DFT results

PBEsol gives MgAl$_{2}$GeN$_{4}$ (space group No. 121) a calculated widest band gap in the vicinity of the Fermi level of 3.276 eV and a calculated energy of the lowest unoccupied state relative to the highest occupied state of 3.276 eV. HSE06 predicts that the Al$_\text{In}$ defect (site 1 of 2) in Cu$_{2}$HgIn$_{2}$S$_{5}$ (space group No. 1) (1 in 8) has a calculated widest band gap in the vicinity of the Fermi level of 0.864 eV and a calculated energy of the lowest unoccupied state relative to the highest occupied state of 0.864 eV. HISS predicts that Rb$_{2}$KMnF$_{6}$ (space group No. 87) (remark: doubtful) has a calculated widest band gap in the vicinity of the Fermi level of 5.003 eV. Measurements on undoped Cu2HgSnS4 (I-42m) find a band gap of 0.83 eV (powder, UV/Vis/NIR diffuse reflectance). HSE06 predicts that Cd substituting for Sn in Cu2HgSnS4 (space group I-42m) (1 in 5) has a calculated widest band gap in the vicinity of the Fermi level of 0.764 eV and a calculated energy of the lowest unoccupied state relative to the highest occupied state of 0.000 eV. PBEsol+D3 gives the O$_\text{N}$ defect (site 2 of 2) in Ga$_{3}$N$_{2}$P (space group No. 157) (1 in 12) a calculated widest band gap in the vicinity of the Fermi level of 0.264 eV and a calculated energy of the lowest unoccupied state relative to the highest occupied state of 0.000 eV. GW (G₀W₀@r2SCAN) gives the B$_\text{Ge}$ defect in Ba$_{2}$GeP$_{2}$ (space group No. 14) (1 in 8) (remark: doubtful) a calculated widest band gap in the vicinity of the Fermi level of 0.524 eV and a calculated energy of the lowest unoccupied state relative to the highest occupied state of 0.524 eV. GW (G₀W₀@HSE06) gives Ir substituting for Rh (site 1 of 2) in RhSi3As2 (space group P1) (1 in 6) a calculated widest band gap in the vicinity of the Fermi level of 1.127 eV and a calculated energy of the lowest unoccupied state relative to the highest occupied state of 1.127 eV. Measurements on AsS (P21/c) find a band gap of 2.4 eV (single crystal, photoconductivity threshold). HSE06+D3(BJ) predicts that arsenic(II) sulfide (space group No. 19) has a calculated widest band gap in the vicinity of the Fermi level of 2.480 eV and a calculated energy of the lowest unoccupied state relative to the highest occupied state of 2.480 eV.